DFT results

1. monoclinic MnAuO3 (manganese gold oxide) (No. 11): HSE06 (remark: not the ground state; doubtful: it includes the strain energy of another functional's geometry) heat of formation -0.91 eV/atom
2. trigonal BiIr2O6 (bismuth iridium oxide) (No. 162), (0001)-oriented surface: r2SCAN+rVV10 surface energy γ 0.83 J m-2
3. Ti3S5Te (P31m): r2SCAN+rVV10 volumetric mass density 3.783 g/cc, average nearest-neighbour interatomic distance 2.442 Å, a-axis length 6.000 Å, cell parameter along the c axis 6.075 Å, average nearest-neighbor distance at the 6-coordinate Ti site 2.478 Å
4. WCo2B4 (Immm): r2SCAN PDOS(E_F) of tungsten 5d orbitals per eV per atom of W 0.30, PDOS(E_F) of cobalt 3d orbitals per eV per atom of Co 0.49, PDOS(E_F) of boron 2p orbitals per eV per atom of B 0.062
5. SrPdBi2 (Pmm2), no spin: r2SCAN average volume per atom 29.8 Å³ per atom
6. monoclinic SrMg3SnN4 (strontium magnesium tin nitride) (No. 8), +1.5% biaxial strain in the (001) plane: r2SCAN average volume per atom 14.3 Å³ per atom
7. monoclinic Ti2ZnGa3 intermetallic (No. 10): r2SCAN average volume per atom 15.2 Å³ per atom
8. hexagonal KPuO2 (potassium plutonium oxide) (No. 194): r2SCAN shifted to the HSE06 gap calculated absorption edge offset above E_g 0.09 eV, direct optical absorption onset E_onset at 10 μm⁻¹ 2.08 eV, 589 nm absorption coefficient due to k-conserving transitions 13 per μm, theoretical maximum power conversion efficiency of a 0.5 μm thick solar cell from direct absorption 27.8 %
9. CsEuAsS3 (P21/c): r2SCAN+rVV10 u_rms(Cs) along a at 298 K 0.133 Å, rms vibrational amplitude of Cs in the b direction at 298 K 0.154 Å, √⟨u_c²⟩ of Cs at 298 K 0.155 Å, u_rms(Eu) along a at 298 K 0.133 Å, rms vibrational amplitude of Eu in the b direction at 298 K 0.120 Å, √⟨u_c²⟩ of Eu at 298 K 0.149 Å
10. monoclinic barium tellurite (No. 14): r2SCAN ω_LO,max 789 cm-1
11. trigonal Ba2Mg12Ge7 (barium magnesium germanide) (No. 147): r2SCAN average volume per atom 22.5 Å³ per atom
12. In3(PO4)2 (I-43d), Cl on O's site, site 48e at 0.04 0.38 0.13: DD-RSH-CAM (+/-) CTL above the VBM 3.72 eV, (+/-) CTL below the CBM 1.98 eV
13. 2H-YCuO2 (P63/mmc), Y 3d5/2 core level: HSE06 core-electron binding energy (CEBE) measured from the VB top 154.54 eV
14. SnPt2Se6 (tin platinum selenide), lead incorporated on the tin sublattice in a sheet, 1 in 4: MACE-MPA-0 (machine-learned potential) substitutional energy 0.98 eV
15. tetragonal PdAuAgCu intermetallic (No. 99): HSE06 (remark: without LO-TO splitting) maximum zone-center phonon frequency (no LO-TO splitting) 206 cm-1
16. triclinic Ca5Ge3O11 (No. 2), oxygen 1s core state, reference: IrO2, in space group 136: r2SCAN core-electron binding energy (CEBE) measured from the VB top 528.45 eV, core-level binding energy shift -1.55 eV, initial-state component of the XPS chemical shift -3.63 eV, screening correction to the initial-state core-level shift 2.08 eV
17. monoclinic lanthanum monosilicate (No. 14), interstitial oxygen: r2SCAN with HSE06 band edges unpaired-spin count for q = +2 0.00, unpaired-spin count for q = +1 1, unpaired-spin count for q = 0 0.00, unpaired-spin count for q = -2 0.00
18. In3Ga8Sn (P3m1): r2SCAN optical absorption per unit volume of a small spherical particle in water between 400 and 700 nm 2.2 μm²/μm³, optical absorption per unit volume of a small spherical particle in water between 700 and 1350 nm 0.62 μm²/μm³
19. trigonal strontium zinc tantalate (No. 164): r2SCAN B/G ratio 2.27, compressional wave velocity 6.00 km/s, v_t 3.16 km/s, Debye velocity 3.54 km/s, T_Debye 448 K, glass limit of κ_lat 1.2 W/m-K
20. triclinic C14H14N4O6 (No. 2): r2SCAN+rVV10 shear modulus 6.1 GPa, Young's modulus 16.1 GPa, lateral contraction ratio ν 0.31, volumetric mass density 1.63 g/cc, bulk modulus 13.3 GPa, Ranganathan–Ostoja-Starzewski anisotropy index 5.1
21. orthorhombic Cm(CN2)F (No. 63): r2SCAN maximum integrated spin magnetization within an atomic sphere 6.54 Bohr magnetons
22. triclinic Bi3SbO7 (No. 2): GW (G₀W₀@r2SCAN) calculated lowest direct bandgap 3.95 eV, quasi-particle pole strength at the valence band top 0.77, renormalisation factor Z at the conduction-band minimum 0.82, calculated band gap including spin-orbit coupling 3.58 eV, calculated minimum direct band gap with spin-orbit coupling 3.71 eV; vs observed: band gap = 2.71 eV (powder, UV-vis diffuse reflectance)
23. orthorhombic YMg5Pd intermetallic (No. 63): r2SCAN ε_2^inter(0.5 eV) 95, ε_2^inter(0.75 eV) 89, ε_2^inter(1 eV) 59, ε_2^inter(1.25 eV) 41, ε_2^inter(1.5 eV) 28, ε_2^inter(2 eV) 16
24. I4/mcm CuAl2(110) on I4/mcm Hf2Si(101): r2SCAN+rVV10 work of interfacial separation 3.22 J m-2, closest atomic contact across the interface 2.45 Å, contact potential difference (CPD) 0.857 eV